Table 5. Atomic electron affinity of some elements
Element	EA (eV)
tellurium (Te)	1.97
iodine (I)	3.06